| Formula | Symmetry | Case | Method | Remark | Result | experiment |
|---|---|---|---|---|---|---|
| Co3WP6O24 | P1, triclinic | - | r2SCAN+U | - | formation energy from the elements -1.92 eV atom⁻¹ | - |
| Ni3O5B | P2/m, monoclinic | - | HSE06 hybrid DFT | - | calculated bandgap energy 0.00 eV | - |
| GaInZnTe2S2 | C2, monoclinic | - | r2SCAN+rVV10 shifted to the HSE06 gap | - | refractive index n_b at 589 nm 2.89; 589 nm refractive index for polarization 20° off the c-axis 2.98; index of refraction at 64° to the a-axis for a wavelength of 589 nm 3.06 | - |
| Mg2BaS3 | Immm, orthorhombic | - | r2SCAN+rVV10 | - | B_0 60 GPa | - |
| PtErSb | F-43m, cubic | evaluated at temperature T = 600 K | r2SCAN meta-GGA | - | phonon thermal conductivity (κ_ph) 3.1 W/mK; isotopically pure lattice thermal conductivity 3.2 W/mK; lattice thermal conductivity including grain-boundary scattering (100 nm grains) 2.4 W/mK; lattice thermal diffusivity 1.8 mm²/s; C_V/V 1.77 MJ/(m³ K); heat-capacity-weighted mean anharmonic linewidth relative to frequency (%) 1.8 | - |
| PbZrO3 (lead(II) zirconate) | Pba2, orthorhombic | - | r2SCAN meta-GGA | - | G-modulus 57.3 GPa; Young's modulus E 148 GPa; Poisson ratio 0.30; ρ_calc 7.83 g/cm³; bulk modulus 121 GPa; universal anisotropy index A^U 0.26 | PbZrO3 (Pbam): density 8.3 g/cm³, bulk modulus 102 GPa |
| PbMgSr2S4 | P2/m, monoclinic | - | mBEEF | - | formation energy from the elements -1.65 eV atom⁻¹ | - |
| BaPtF6 | R-3 | - | r2SCAN meta-GGA | - | B_0 45 GPa | - |
| γ-BIBO | P2_1/c, monoclinic | silicon-on-boron substitution, Wyckoff site 4e at 0.32, 0.66, 0.79, growth conditions giving the lowest defect formation energy | r2SCAN with HSE06 band edges | - | formation energy ΔE_f with the Fermi level at the center of the bandgap 0.69 eV | - |
| La6Sb4O12Te3 | Fd-3m, cubic | evaluated at temperature T = 300 K | r2SCAN meta-GGA | - | percentage ratio of third-order to harmonic forces under classical thermal sampling 16; four-phonon share of heat-carrying phonon scattering in per cent 6; Wigner coherence term as a percentage of total κ_L 13 | - |
| Bi2GeO5 | C2/c, monoclinic | - | r2SCAN meta-GGA | - | Bader partial charge averaged over Bi sites 2.02 e; Bader partial charge averaged over Ge sites 2.45 e; Bader partial charge averaged over O sites -1.30 e | - |
| Pt2NiTi3 | Cmmm, orthorhombic | - | r2SCAN meta-GGA | - | nearest-neighbour Ti–Ni distance 2.70 angstrom; nearest-neighbour Ti–Pt distance 2.71 angstrom | - |
| WInBiO6 | P-31c, trigonal | - | r2SCAN meta-GGA | has imaginary modes | largest imaginary phonon frequency -83 1/cm; highest phonon frequency ω_max 782 1/cm | - |
| alpha-molybdic anhydride | - | - | HSE06 hybrid DFT | - | calculated bandgap energy 4.19 eV | band gap 2.8 eV (powder, diffuse reflectance) |
| δ-Ni2Al3 | P-3m1, trigonal | -2% axial strain in the [11-20] direction | MEAM (force field) | - | lowest q = 0 optical phonon frequency ν_opt (minus sign if imaginary) 202.2 1/cm | - |
| MoPt electrode on amorphous SiO2 | - | - | r2SCAN with HSE06 band edges | a learned potential made the glass; doubtful | E_F − E_v at the interface 4.656 eV | - |